Ba2CdB6O12 in R-3 by r²SCAN → r2SCAN gap without the coupling 5.14 eV [expt.: band gap = 4.59 eV (powder, UV-vis-NIR diffuse reflectance)]
WMoTe2Se2 in No. 156 by r²SCAN → r2SCAN gap without the coupling 0.39 eV
NaPtIO6 in No. 163 by r²SCAN → r2SCAN gap without the coupling 2.60 eV
TiSe2O5 in No. 15 by r²SCAN → r2SCAN gap without the coupling 2.08 eV